DFT results

NaCl-type thorium(IV) carbide was studied in DFT (r2SCAN), where its bulk modulus K equals 139 GPa. Experiment gives ThC (Fm-3m) a bulk modulus of 147 GPa (for a composition of about ThC₀.₉₅, at 300 K, by x-ray diffraction under pressure, on a powder).
Within Boltzmann equation in r²SCAN+U, NiAu2GeO4 [P2/m] is found to have a relative contribution of phonon coherences to the lattice thermal conductivity at 300 K (BTE, r2SCAN+U) of 0.97 % and a mean phonon Γ/ω at 300 K (r2SCAN+U BTE) of 1.10 %.